r2SCAN predicts that Co$_{2}$ZrGe [P6$_{3}$/mmc] has a maximum on-site magnetic moment of 1.31 μB, a saturation magnetization of 0.00 T, an unsigned degree of spin polarisation at E$_{F}$ of 0.0 % and a ferromagnetic stabilization energy relative to the lowest competing magnetic order of -57 meV per magnetic atom.
PBEsol+DMFT at 600 K, paramagnetic gives MnPdF$_{4}$ [Pmn2$_{1}$] (double counting: following, kelvin: 600) a calculated paramagnetic-phase band gap from dynamical mean-field theory of 4.1 eV, a max. long-lived local moment m$_{z}$ (DMFT, PM phase) of 4.9 μB and a maximum instantaneous local moment along a single axis (DMFT) of 4.92 μB.
the Hubbard-I limit (on PBEsol, with multiplets scaled to measurement) gives λ-EuBO$_{3}$ a mean lanthanide oxidation state in the Hubbard-I limit of 3 and an energy to transfer an electron from the filled bands into the 4f shell of 3.1 eV.
PBEsol+DMFT at 600 K gives Rb$_{2}$FeO$_{3}$ [Cmcm] (double counting: following, kelvin: 600) a magnetic-ion contribution to the states at the poorer edge of the DMFT gap (0 if there is no gap or a wide band sets it) of 39 %.
In the lab, YTiO3 (Pnma) shows an ordered moment of 0.753 μB (for Ti, the component along the 7.6 Å axis, at 2 K, by neutron diffraction, on a powder) and a saturation moment per atom of 0.16 μB (orthorhombic GdFeO3-type perovskite, single crystal, magnetometry). HSE06+D3 gives perovskite YTiO3 [Pnma] a maximum on-site magnetic moment of 0.66 μB, a saturation magnetization of 0.21 T and a ferromagnetic stabilization energy relative to the lowest competing magnetic order of 2 meV per magnetic atom.
r2SCAN+rVV10 gives Nb$_{2}$O$_{3}$I$_{4}$ [P2$_{1}$/m] a mean atomic volume of 25.6 Å³/atom.
r2SCAN predicts that Mg$_{3}$Fe$_{2}$H$_{14}$ [Pm] has a mean atomic volume of 7.2 Å³/atom.
r2SCAN predicts that Eu$_{2}$HgO$_{4}$ [C2/m] has a mean atomic volume of 18.6 Å³/atom.
PET-MAD-S 1.6 (machine-learned potential) gives WSi$_{3}$C$_{4}$ [P3m1] a C44 of 58.30 GPa and a Voigt-Reuss-Hill Poisson ratio ν$_{VRH}$ of 0.296.
PBEsol predicts that ordered Sc$_{0.5}$Al$_{0.5}$N [R$\bar{3}$m] (biaxial ε$_{∥}$ = +1.6%, (0001) plane) (remark: without LO-TO splitting) has a maximum zone-center phonon frequency (no LO-TO splitting) of 660 cm⁻¹.
PBEsol predicts that TiWGe [R3m] has a lowest zone-center optical phonon frequency (negative if imaginary) of -92.18 cm⁻¹.
r2SCAN predicts that LiTa4C5 [I4/m] has a formation energy per atom of -0.48 eV per atom.